Simulation summary

| compound | symmetry | system | functional | remark | result | lab value |
|---|---|---|---|---|---|---|
| V₂O₅ | P2₁/c | - | r2SCAN and r2SCAN+rVV10 | - | static dielectric constant 9.3 | V2O5 (Pmmn): static permittivity = 13.84 |
| CrNbS₅ | P2₁/m | - | HSE06 hybrid DFT | - | calculated band gap 0.00 eV | - |
| Cu2Sn2Cl7 | C2/m | - | r2SCAN+rVV10 | - | distance to the next valence band of its spin 0.10 eV | - |
| zinc-blende CdS | - | - | HSE06+D3 | - | formation energy -0.74 eV per atom | formation enthalpy = -147.6 kJ/mol (powder, 298 K, oxide melt drop solution calorimetry) |
| Bi₅CuS₈ | C2 | - | r2SCAN with spin–orbit coupling | The undoped crystal's own electrons and holes change the coefficient by 10 μV/K or more up to 10²⁰ per cm³ at 300 K, up to 10²⁰ at 600 K and up to 10²¹ at 900 K, and the second set's often at heavier doping and lower temperature too. Those values, of which some even have their sign reversed, hang on the overlap, and on giving electrons and holes the same relaxation time. r2SCAN can close a real gap. HSE06 gives these bands a gap of 0.32 eV | undoped Seebeck coefficient (third, 300 K) 144 μV/K; undoped Seebeck coefficient (third, 600 K) 157 μV/K; undoped Seebeck coefficient (third, 900 K) 153 μV/K | - |
| wurtzite BeO | P63mc | B on Be's site next to interstitial H | r2SCAN meta-GGA | - | metastable transition level above valence band (+2/+1) 4.28 eV; metastable transition level above valence band (+1/0) 3.03 eV; metastable transition level above valence band (0/-1) 7.26 eV; metastable transition level above valence band (-1/-2) 6.38 eV; metastable transition level above valence band (-2/-3) 7.88 eV | - |
| LaPd₃Si | P4mm | - | r2SCAN meta-GGA | - | interband ε2 (0.5 eV) 76; interband ε2 (0.75 eV) 40; interband ε2 (1 eV) 25; interband ε2 (1.25 eV) 24; interband ε2 (1.5 eV) 22; interband ε2 (2 eV) 14 | - |
| Bi4Mn6O19 | I23 | - | r2SCAN+U | - | calculated band gap with spin-orbit coupling 0.00 eV | - |
| Y₂Sc₂BCl₅ | C2/m | - | r2SCAN meta-GGA | - | nearest neighbours (Sc–B) 2.32 Å; nearest neighbours (Y–B) 2.53 Å; nearest neighbours (Sc–Cl) 2.60 Å; nearest neighbours (Y–Cl) 2.74 Å | - |
| cubic BaNbO₃(100) with a cubic HfRu(100) overlayer | - | - | r2SCAN+rVV10 | - | work of separation 2.71 J/m²; shortest distance across 2.20 Å; contact potential 1.97 eV | - |
| Na₂ZnO₂ | P2₁/c | - | r2SCAN meta-GGA | - | strongest infrared line 272 cm-1; strongest infrared line's intensity 273 km/mol; total infrared intensity 1858 km/mol; highest polar longitudinal frequency 595 cm-1 | - |
| Mg₂Pt₃Ge | P6₃/mmc | - | r2SCAN meta-GGA | - | states at Fermi level with spin-orbit coupling 0.28 per eV per atom | - |